First-principles data

TM run on (10-10)-oriented Sr5Mg surface (P-62m), t_film = 18.2 Å (remark: doubtful) finished: near-Fermi-level density of states (DOS, window half-width ≈ 0.2 eV) = 1.096 states/eV per atom
r²SCAN run on La3PdPt2In3 (P-62m) finished: lanthanum electric field gradient (Vzz) = -5.43 ×10²¹ V/m², unsigned quadrupole coupling constant (QCC) of La = 27.1 MHz, highest zero-field quadrupole resonance frequency of the La nuclei = 5.73 MHz, palladium electric field gradient (Vzz) = 3.49 ×10²¹ V/m², asymmetry parameter of the electric field gradient at Pd = 0.00
GGA-PBEsol run on HfTi4C5 (I4/m), point defect Sc_Ti, substitution level 1/12 finished: near-Fermi-level density of states (DOS, window half-width ≈ 0.4 eV) = 0.174 states/eV per atom
r²SCAN run on In2STe2 (I4_1md) finished: formation energy = -0.5 eV atom⁻¹
HISS run on TlIn3H4Se4 (P1) finished: computed minimum direct band gap = 2.113 eV
HSE run on MgZnNiO3 (P3m1) finished: cell volume per atom = 9 Å³ per atom
HSE run on NpBr4 (I41/amd), +2.25% biaxial strain in the (100) plane finished: net spin moment = 0.6 μ_B/atom
LDA run on BeZnSe2 (R3m), +3% uniaxial strain along [0001], other dimensions held finished: computed minimum direct band gap = 1.796 eV
r2SCAN with HSE06 band edges run on nitinol on gallium nitride (10-10) (remark: this method failed its lab check) finished: n-SBH = 0.48 eV, p-SBH = 2.67 eV
r²SCAN run on Ba2Mg2B2TeO10 (Cmce) finished: formation energy = -2.6 eV atom⁻¹
r²SCAN run on VWCr (Cmcm) finished: DOS at EF = 0.44 per eV per atom
r²SCAN run on Mg8Rh2Ga (C2/m) finished: interband contribution to ε2 at 3 eV = 12, interband contribution to ε2 at 5 eV = 3.9
r2SCAN+rVV10 run on K2TeS4 (C2/m) finished: formation energy = -0.7 eV atom⁻¹
HSE06 + spin-orbit coupling run on InAs0.875Sb0.125/In0.0625Al0.9375As0.5625Sb0.4375 heterojunction, pseudomorphic on GaSb(001) finished: ΔEc (second layer relative to the first layer) = 1.06 eV, ΔEv (first layer relative to the second layer) = 0.0900 eV, computed bandgap of the first layer = 0.135 eV, computed bandgap of the second layer = 1.28 eV
r²SCAN run on BaAg3As2 (C2/m) finished: lightness in the CIE L*a*b* color space = 71, a* = -1, b* coordinate in CIELAB colour space = -2, C*ab = 3
r²SCAN run on Pd9BiSb2 (P4/mmm) finished: DOS at the Fermi level (SOC included) = 0.81 per eV per atom
r2SCAN with HSE06 band edges run on CuAu-ordered Ga2AsP (P-4m2), C on P's site finished: acceptor ionization energy (0/-) = 0.03 eV, (0/-) level's depth below the conduction band minimum = 1.86 eV
r²SCAN run on SnGeO3 (R-3) finished: electronic part of the relative permittivity (εel) = 3.88, ionic dielectric constant = 12.5, refractive index = 1.97, birefringence Δn = 0.011, reflectivity below the band gap = 0.107, electronic polarizability = 9.76 Å³ per formula unit
r²SCAN run on Na3Nd2YS6 (C2/m) (remark: 4f levels left out) finished: distance to the convex hull = 4 meV atom⁻¹, density = 3.70 g/cm³
r²SCAN run on Ba3La2(CO3)5F2 (C2/m) finished: maximum phonon frequency = 1551 1/cm, highest zone-center longitudinal optical phonon frequency = 1548 1/cm, centroid of the phonon DOS = 497 1/cm, Debye temperature from the mean phonon frequency = 953 K, largest frequency gap in the phonon band structure = 326 1/cm, zero-point energy = 92.3 meV atom⁻¹
r²SCAN run on NiPbH6 (R-3m) finished: density = 6.189 g/cm³, ⟨dNN⟩ = 1.626 Å, lattice constant a = 4.617 Å, lattice constant c = 11.86 Å, mean bond length between the H site and its 2 nearest neighbours = 1.776 Å
HSE run on Ga2AlB2As5 (Cm) finished: lattice constant a = 19.76 Å, unit cell dimension b = 3.731 Å, lattice constant c = 5.297 Å, density = 4.965 g/cm³, ⟨dNN⟩ = 2.215 Å, angle between the a and c axes of the conventional cell = 105.5 °
r2SCAN+rVV10 run on Li2Sn(OH)6·2H2O (P2_1/c) finished: in-plane electron mass = 0.53 mₑ, electron density-of-states effective mass = 0.51 mₑ, electron effective density of states (Nc) at room temperature = 9.2e+18 per cm³, energy separation to the next conduction band = 1.23 eV, hole effective mass = 14 mₑ, in-plane effective mass of holes = 11 mₑ
r2SCAN+rVV10 run on C11H10O4 (P-1) finished: mean atoms-in-molecules (AIM) basin volume for C = 9.3 Å^3, mean atoms-in-molecules (AIM) basin volume for H = 6.2 Å^3, mean atoms-in-molecules (AIM) basin volume for O = 16.5 Å^3
r²SCAN run on CuAl3As2Se2 (P-4m2), at 300 kelvin finished: κL,a = 12 W m⁻¹ K⁻¹, LTC along the b-axis = 12 W m⁻¹ K⁻¹, c-axis phonon thermal conductivity kph = 5.6 W m⁻¹ K⁻¹
r²SCAN run on aragonite-type strontium carbonate finished: cell volume per atom = 13 Å³ per atom; vs lab value: volume 12.76 Å³/atom (diffraction)
r²SCAN run on Ag5BiSe5 (C2/m) finished: minimum Ag–Se interatomic distance = 2.58 Å, minimum Bi–Se interatomic distance = 2.77 Å
GGA-PBEsol run on CdSnSTe (Pmm2) finished: Debye temperature (elastic) = 202.6 K
HSE06 + spin-orbit coupling run on InGeSe3 (P-31m) finished: intrinsic carrier concentration at 900 K = 8.7e+15 per cm³
GGA-PBEsol run on Ir2RhGa4 (I4/mmm), point defect Co_Rh, substitution level 1/4 finished: near-Fermi-level density of states (DOS, window half-width ≈ 0.4 eV) = 0.445 states/eV per atom
GGA-PBEsol run on Ta5Sn, (010)-oriented film, t_film ≈ 14 Å, surface ∥ parent {110}_cubic, outermost Ta → Nb finished: near-Fermi-level density of states (DOS, window half-width ≈ 0.2 eV) = 1.056 states/eV per atom
r²SCAN run on Y2PdS (Cmcm) finished: C11 = 147 GPa, C12 = 42.5 GPa, C13 = 88.7 GPa, C22 = 157 GPa, C23 = 63.6 GPa, C33 = 139 GPa